1. BaSrScNbO₆ [R3]: HSE06 volume 13 Å³/atom
2. K2Rh4P3 [I4/mmm]: r2SCAN volume 22 Å³/atom
3. TiOF [P2₁/c]: r2SCAN+U volume 11 Å³/atom
4. GaAl₂N₃ [P3m1], -3% biaxial strain in the (0001) plane: PET-OMAD-S+D3(BJ) (machine-learned potential) volume 10 Å³/atom
5. CdBeSSe [R3m]: PET-OMAD-S (machine-learned potential) volume 21 Å³/atom
6. PdAuCu₆ [Fm3̄m]: EAM (force field) volume 13 Å³/atom
7. Mn4O7 [P-1]: r2SCAN+U volume 10 Å³/atom
8. Gd₂NBr₂ [R3̄m]: r2SCAN+rVV10 volume 23 Å³/atom
9. NH₄BF₄ [Pnma]: r2SCAN volume 9 Å³/atom; vs lab value: volume 9.42 Å³/atom (140 K, diffraction)
10. VFeSb [F-43m], at 6 GPa: r2SCAN volume 15 Å³/atom
11. cuprite Cu₂O: PET-OMat-S (machine-learned potential) volume 13 Å³/atom; vs lab value: volume 12.96 Å³/atom (diffraction)
12. LiOs₂P₂ [I4/mmm]: r2SCAN volume 15 Å³/atom
13. Zr₇Zn [Cmm2]: PBEsol volume 21 Å³/atom
14. Zn₃HgTe₄ [P4̄3m]: PET-OMAD-S (machine-learned potential) volume 30 Å³/atom
15. B2 RuAl [Pm-3m]: PBEsol volume 13 Å³/atom; vs lab value: volume 13.39 Å³/atom (diffraction)
16. ScAsSe [P4/nmm]: r2SCAN volume 20 Å³/atom
17. VWSi₄ [P4/mmm]: PET-OMAD-S (machine-learned potential) volume 13 Å³/atom
18. Pd: r2SCAN+rVV10 volume 15 Å³/atom; vs lab value: volume 14.75 Å³/atom (diffraction)
19. ZnSe, -0.8% biaxial strain in the (001) plane: SevenNet-0 (machine-learned potential) volume 24 Å³/atom; vs lab value: unstrained ZnSe (F-43m): volume 22.55 Å³/atom (diffraction)
20. TaW [P4/nmm], 2 + 2 superlattice: r2SCAN volume 17 Å³/atom
21. HfMoC [R3m]: LDA volume 14 Å³/atom
22. MgCNi₃ [Pm3̄m], -3% biaxial strain in the (001) plane: LDA volume 10 Å³/atom
23. BaPO3 [P321]: r2SCAN volume 17 Å³/atom
24. zinc blende CdSe: MACE-MPA-0+D3(BJ) (machine-learned potential) volume 29 Å³/atom; vs lab value: CdSe (P63mc): volume 28.05 Å³/atom (diffraction)